Calculations on CuAu-ordered Ga2PAs [P-4m2, tetragonal] ((001) in-plane biaxial strain of -2%) with PET-OMAD-S (machine-learned potential) yield an E(ε) − E(0) of 6.082 meV/atom and a direction-averaged in-plane stress σip (positive for tension) of -2.355 GPa. With SCAN, we obtain for In5Al3N8 [C2/m, monoclinic] ((010) in-plane biaxial strain of +1%) an average electron effective mass of 0.16 m_0. With DFT (r2SCAN), we obtain for Na3Li2Ge2S5 [P-1] a total magnetic moment per atom of 0.00 μB/atom. With DFT (r2SCAN), we obtain for K2CuCl4 [I4/mmm, tetragonal] a total magnetic moment per atom of 0.00 μB/atom. When unstrained BaSe (Fm-3m) is measured, the volume is 35.94 Å³/atom (diffraction). With DFT (PBE), we obtain for rock-salt BaSe [Fm-3m] (+1% biaxial strain in the (001) plane) a V/N of 38.5 Å3/atom. In the lab, ZrN (Fm-3m) shows a plasma energy of 7.66 eV (film, 295 K, Drude-Lorentz fit to published optical spectra). Calculations on rock-salt ZrN [Fm-3m] with DFT (r2SCAN) yield a DOS near EF (about ±0.2 eV) of 0.327 states/eV per atom, an average Fermi velocity of 10.38 10⁵ m/s, a direction-averaged ωp of 8.914 eV and a direction-averaged ρλ of 6.659 10⁻¹⁶ Ω m². With DFT (r2SCAN), we obtain for CaC2-type BaO2 (+2.4% biaxial strain in (001), no Poisson relaxation) a minimum optical phonon frequency ω_min at the Γ point (imaginary modes negative) of 129.9 1/cm. Calculations on CsK4AuSn4 [I-4, tetragonal] with DFT (r2SCAN) yield a D_calc of 3.86 g/cm³, a signed distance to the hull of all other phases (positive above) of 32 meV/atom and a cohesive energy of the solid of 2.39 eV/atom. In the lab, Mg2Si (Fm-3m) shows a shear modulus of 47.6 GPa (Voigt average from measured stiffnesses), a Young's modulus of 120 GPa (antifluorite), a C11 of 121 GPa, a C12 of 22 GPa, a C44 of 46.4 GPa (sound velocities) and a Poisson's ratio of 0.18. Calculations on antifluorite Mg2Si with DFT (PBEsol) yield a shear modulus (VRH average) of 46.31 GPa, a VRH Young's modulus of 109.2 GPa, an elastic stiffness constant C11 of 119.2 GPa, an elastic stiffness constant C12 of 25.29 GPa, an elastic stiffness constant C44 of 45.88 GPa and a ν_VRH of 0.178. Calculations on TaOs3 [Pm-3m] with DFT (r2SCAN) yield a bulk elastic modulus of 358 GPa. Calculations on Mg2ScOsO6 [C2/m, monoclinic] with DFT (r2SCAN) yield a D_calc of 5.48 g/cm³ and a cohesive energy of the solid of 5.71 eV/atom. With DFT (r2SCAN), we obtain for RbHgF4 [Cmmm, orthorhombic] an E_f of -1.89 eV/atom.